Calculated properties

* NiSbP (Cc): DFT-r2SCAN magnetic moment 0.0 μB/atom
* CsNiTlAs₂ (Cmcm): r2SCAN, of the electrons alone, at long wavelengths birefringence 0.921, refractive index 3.730
* half-Heusler HfPtGe (F-43m), +1.6% uniaxial strain along [001]: DFT-PBEsol longitudinal speed of sound in a polycrystal 4.381 km/s, transverse speed of sound in a polycrystal 2.245 km/s, elastic Debye temperature 280.0 K
* Rb9V10O27 (P3m1): a learned potential, on a structure that the potential relaxed and DFT didn't volume by a learned potential, on a structure that it relaxed and DFT didn't 18.70 Å³ per atom, formation energy by a learned potential, on a structure that it relaxed and DFT didn't -2.395 eV per atom, energy above rivals by a learned potential, on a structure that it relaxed and DFT didn't 71 meV per atom
* PdCrO₄ (Cmcm): DFT-r2SCAN density 4.76 g/cm³, cohesive energy 4.47 eV/atom
* ordered AlP₀.₅Sb₀.₅ (P3m1), -3% (0001) biaxial strain: DFT-HSE06 calculated smallest direct gap 0.970 eV
* Na₅As₂H (Cmc2₁): r2SCAN with independent particles and r2SCAN's gap, where absorption reaches 1 per μm photon energy at which absorption reaches 1 per μm 1.00 eV
* Mn₂AgHg (Fm3̄m): r2SCAN, from the Fermi surface mean plasma frequency 5.70 eV
* KZnP (P6₃/mmc): DFT-HSE06 calculated least direct gap 1.67 eV
* rock-salt NaCl (Fm3̄m): GW (G₀W₀@PBEsol) calculated band gap 8.0 eV [expt.: band gap = 8.5 eV (rock-salt, approximate)]
* Zr₃Pb (Cmcm): DFT-PBEsol calculated band gap 0.0 eV [expt.: Zr3Pb (A15, Pm-3n): band gap = 0 eV (a metal, no gap)]
* Li₂Cr₂Si₂O₁₁ (P1), compare: mixture: DFT-PBEsol volume in PBEsol 14.13 Å³ per atom, formation energy in PBEsol -2.246 eV per atom
* LiCuTe₂ (Pmm2): r2SCAN+rVV10 width of the hyperbolic range of photon energy 1.50 eV, chroma C* 12, lightness L* 69, redness a* 0.00, yellowness b* 12, least plasma energy over polarisations 1.47 eV
* Li4Ag2F11 (Amm2): DFT-r2SCAN magnetic moment 0.0 μB/atom
* SrMgAu (Pnma): DFT-r2SCAN density 6.51 g/cm³, energy above competing phases -23 meV/atom, cohesive energy 2.94 eV/atom, states at Fermi level 0.57 per eV per atom
* Tl3SnCl5 (C2/m): DFT-HSE06 calculated band gap 3.0 eV
* rock-salt RbH: PET-OMAD-S (machine-learned potential) bulk modulus 15 GPa [expt.: bulk modulus = 10 GPa (powder, high-pressure X-ray diffraction)]
* TiZr₂N₃ (I4/mmm), using the HfZr₂N₃ cell parameters: DFT-PBEsol resistivity from phonons at 300 K (in the basal plane) 45.77 μΩ cm, resistivity from phonons at 300 K (along c) 73.39 μΩ cm, electron-phonon coupling constant λ 1.796, electrons' mean free path at 300 K 2.004 nm
* CsGaO₂ (Ima2), ISPIN = 1: r2SCAN+U calculated least direct gap 3.89 eV
* KMn₂PS (I4mm): DFT-r2SCAN density 3.22 g/cm³, cohesive energy 3.70 eV/atom
* BN (P6̄m2), ultrathin sheet, 1-layer-thick film: r2SCAN+rVV10 cleavage energy 0.4 J/m2
* Li₈SrSi (R3̄m), element: Sr: r2SCAN, harmonic lowest optical phonon at Γ (negative if imaginary) by r2SCAN 66 cm⁻¹, highest phonon at Γ without the LO shift by r2SCAN 403 cm⁻¹, lowest phonon among the waves that double the cell (negative if imaginary) by r2SCAN -53 cm⁻¹, most imaginary phonon (negative, or 0 if there is none) by r2SCAN -53 cm⁻¹, top of the phonon spectrum by r2SCAN 413 cm⁻¹
* TlPb₂Br₅ (I4/mcm): r2SCAN+rVV10 density 6.89 g/cm³, energy above competing phases -13 meV/atom, cohesive energy 3.04 eV/atom
* WOBr₃ (C2/m): r2SCAN+rVV10 magnetic moment 0.0 μB/atom
* Li7RhPbSi (Amm2): DFT-r2SCAN density 4.00 g/cm³, cohesive energy 2.74 eV/atom, states at Fermi level 0.335 per eV per atom
* Li₂OsSi (P4/nmm): DFT-r2SCAN formation energy -0.3 eV/atom
* antifluorite Rb₂O: DFT-r2SCAN calculated least direct gap 2.47 eV
* Pb₃SiO₈ (Cmmm): DFT-PBE density 8.376 g/cm³, mean distance to the nearest neighbour 1.970 Å, lattice constant a 6.859 Å, lattice constant b 6.868 Å, lattice constant c 6.545 Å, mean distance from the Pb site to its 6 nearest neighbours 2.201 Å
* Na₅CoO₄F₂ (P1̄): DFT-r2SCAN density 2.95 g/cm³, energy above competing phases 44 meV/atom, cohesive energy 3.82 eV/atom
* Y2AsI2 (P-3m1): PBEsol with the coupling to phonons Sommerfeld coefficient γ 3.97 mJ/(mol K²)
* WGaGe₂ (P4₂/mnm): DFT-r2SCAN magnetic moment 0.0 μB/atom
* WSSe (R3m), ultrathin sheet, 2 monolayers: PET-OMat-S+D3(BJ) (machine-learned potential) cleavage energy 0.6 J/m2